r²SCAN with HSE06 band edges run on ordered Mg0.75Zn0.25O (Pmmm, #47), V_{Zn} defect (remark: further charges may be stable) finished: zero-phonon line (ZPL) for electron capture at q = -1 = 3.60 eV, Franck–Condon shift for electron capture at charge -1 = 0.84 eV, mean phonon energy ħω for electron capture at q = -1 = 72 meV, HR factor S, lower limit (e⁻ capture, charge state -1) = 11.7, classical barrier for electron capture by multiphonon emission at a center of charge -1 = 2.26 eV, PL peak position for radiative electron capture by the -1 charge state = 2.76 eV
r²SCAN run on Lu3Ru2Hg (P4/mmm) finished: free-carrier plasma energy without interband screening = 5.56 eV, smallest principal Drude plasma energy ħω_p = 5.43 eV, lowest-energy plasmon = 13.33 eV, LSPR quality factor −ε′/ε″ (λ = 633 nm) = 0.01, solar-weighted absorptance of an optically thick sample = 42 %, luminous transmittance of a 10 nm thick film = 35 %
HSE run on Ru2BaLiO8 (C2/m, #12) finished: calculated energy band gap = 0.00 eV
r²SCAN+rVV10 run on tetragonal YB4(100)/full-Heusler Co2MnSn(111) stack finished: interfacial work of separation = 4.70 J m-2, shortest film–substrate distance = 1.94 Å, work function of YB4 minus that of Co2MnSn = -0.392 eV
r²SCAN run on PdZnCs2F6 (Fm-3m, #225) finished: average on-site plus induced spin moment μ_s per Pd = 2 Bohr magnetons
r²SCAN run on Co3Fe (Pm-3m, #221) finished: μ_0M_s = 2.15 T, spin polarization at the Fermi level = -54 %
r²SCAN run on Ga4Se4TeS (Pmm2, #25), 2/2 SL finished: mass per unit volume = 4.423 g cm⁻³, mean nearest-neighbor separation = 2.383 Å, a = 7.161 Å, lattice parameter b = 7.165 Å, c = 11.04 Å, average distance between Te and its 2 nearest neighbours = 2.552 Å
r²SCAN with HSE06 band edges run on orthorhombic ZnSb, V_{Zn} defect (remark: further charges may be stable) finished: (0/-) charge transition level above the VBM = 0.00 eV, (0/-) charge transition level below the CBM = 0.62 eV, (-/2-) charge transition level above the VBM = 0.02 eV, (-/2-) charge transition level below the CBM = 0.60 eV
HSE06 with spin–orbit coupling run on elpasolite Cs2NaYF6 (Fm-3m), electrons finished: absolute Seebeck coefficient S(T = 900 K) at doping level N = 1e+18 cm⁻³ = -536 uV/K, absolute Seebeck coefficient S(T = 900 K) at doping level N = 1e+19 cm⁻³ = -339 uV/K, absolute Seebeck coefficient S(T = 900 K) at doping level N = 1e+20 cm⁻³ = -157 uV/K
r²SCAN shifted to the HSE06 gap run on Ca3SiN3F (C2/c, #15) finished: n(0) = 2.04, ε_inf = 4.17, refractive index at 589 nm = 2.11, birefringence in the long-wavelength limit = 0.072, birefringence at a wavelength of 589 nm = 0.086, Abbe's number = 22
r²SCAN+rVV10 run on ordered MgTe0.25Se0.75 (R3m, #160) finished: one-dimensional rms displacement of Mg atoms at 298 K = 0.130 Å, one-dimensional rms displacement of Te atoms at 298 K = 0.128 Å, one-dimensional rms displacement of Se atoms at 298 K = 0.118 Å
r²SCAN+rVV10 run on ThSe2Br2 (C2/m, #12) finished: energy above the ground-state hull = 14 meV per atom, cohesive energy = 4.55 eV atom⁻¹, mass per unit volume = 5.66 g cm⁻³, formation energy with SOC = -1.602 eV atom⁻¹
HSE run on BaMg2Bi2 (Fddd) finished: calculated energy band gap = 0.76 eV
DD-r²SCANH run on α-cristobalite GeO2 finished: calculated energy band gap = 7.88 eV [lab value: GeO2 (rutile, P42/mnm): band gap = 4.68 eV (10 K, optical absorption)]
r²SCAN run on CaSO4 (I4_1/a, #88) finished: average Bader volume of Ca = 11.8 Å^3, average Bader volume of S = 3.2 Å^3, average Bader volume of O = 13.3 Å^3
r²SCAN+U run on IrNiKF6 (Imma, #74) finished: electron effective mass along the a axis = 1.1 m₀
r²SCAN+SOC run on GaAuYMg (F-43m, #216), uniaxially strained by +2% along [110], zero transverse strain (remark: doubtful) finished: density of electronic states g(E) within roughly 0.2 eV on either side of the Fermi level = 0.325 states/eV per atom
r²SCAN run on Sc4Pt2CuZn (R-3m) finished: wavelength of the reflectance dip = 460 nm, reflectivity at the dip = 25 %
r²SCAN run on Sc2MgGa2 (P4/mbm) finished: rigidity modulus = 50 GPa, Young modulus = 123 GPa
r²SCAN run on ZnMgLi2As2 (P-4m2, #115) finished: electron density-of-states effective mass = 0.48 m₀, effective density of states for electrons at T = 300 K = 8.2e+18 per cm³, energy difference between the first and second conduction bands = 0.00 eV, hole effective mass = 0.48 m₀, m_h* (DOS) = 1.6 m₀, effective DOS N_v (T = 300 K) = 5.2e+19 per cm³
r²SCAN run on Ta5Ti (Cmmm, #65) finished: logarithmic derivative of the magnetic moment with respect to volume = 9.65, bulk modulus (K) = 179 GPa
r²SCAN run on AuZnIn4 (P4/mmm) finished: rigidity modulus = 20.5 GPa, Young modulus = 55.0 GPa, Poisson's ratio σ = 0.34, mass per unit volume = 8.51 g cm⁻³, bulk modulus (K) = 58.0 GPa, elastic anisotropy (universal index) = 0.08
HSE06 with spin–orbit coupling run on RuSi2 (Cmce, #64) finished: intrinsic electrical conductivity in the a direction divided by the relaxation time at 600 K = 7e-05 ×10¹⁸ per Ω m s, intrinsic electrical conductivity in the a direction divided by the relaxation time at 900 K = 0.0058 ×10¹⁸ per Ω m s, intrinsic σ/τ along b at 600 K = 6.1e-05 ×10¹⁸ per Ω m s, intrinsic σ/τ along b at 900 K = 0.0057 ×10¹⁸ per Ω m s, intrinsic σ/τ along c at 600 K = 5.4e-05 ×10¹⁸ per Ω m s, intrinsic σ/τ along c at 900 K = 0.0048 ×10¹⁸ per Ω m s
r²SCAN+rVV10 run on face-centered cubic Au(100)/tetragonal AgAuF4(101) stack (remark: this method failed a lab check: work of separation) finished: interfacial work of separation = 1.17 J m-2
r²SCAN run on ZnGa2S4 (P-42m) (remark: without LO-TO splitting) finished: top zone-centre optical mode = 354 cm⁻¹
DFT-LDA run on SeOF2 (P1), at 3 GPa finished: mean atomic volume = 12.4 A^3/atom [lab value: SeOF2 (Pca21) at ambient pressure: volume = 16.44 Å³/atom (diffraction)]
r²SCAN run on La8CuZn2 (C2/m) finished: free-carrier plasma energy without interband screening = 2.32 eV, smallest principal Drude plasma energy ħω_p = 1.96 eV, lowest-energy plasmon = 10.57 eV, LSPR quality factor −ε′/ε″ (λ = 633 nm) = 0.56, solar-weighted absorptance of an optically thick sample = 31 %, luminous transmittance of a 10 nm thick film = 20 %
r²SCAN+U run on AlFeMg30O32 (P4/mmm, #123) finished: Pugh's ratio B/G = 1.31, longitudinal wave velocity = 9.56 km/s, transverse elastic wave velocity v_t = 5.88 km/s, mean sound speed = 6.49 km/s, Debye temperature T_D = 918 K, lower limit of lattice thermal conductivity = 2.7 W/m·K
r²SCAN run on Ga3IrTi2 (R-3m, #166), cell parameters taken from Hf2IrGa3 finished: density of electronic states g(E) within roughly 0.2 eV on either side of the Fermi level = 0.627 states/eV per atom
HSE run on KICl2 (P21/c) finished: calculated minimum direct band gap = 3.50 eV, calculated band gap with SOC = 3.31 eV, calculated smallest direct gap including spin–orbit coupling (SOC) = 3.37 eV
r²SCAN run on RhCrAlO6 (P4_2nm, #102) finished: formation energy from the elements = -1.91 eV atom⁻¹
r²SCAN run on Pd2Ca2Sr (P4/mbm, #127) finished: absorption cross section per particle volume (C_abs/V) for a small sphere immersed in water, 400 to 700 nm = 32 μm²/μm³, absorption cross section per particle volume (C_abs/V) for a small sphere immersed in water, 700 to 1350 nm = 5.5 μm²/μm³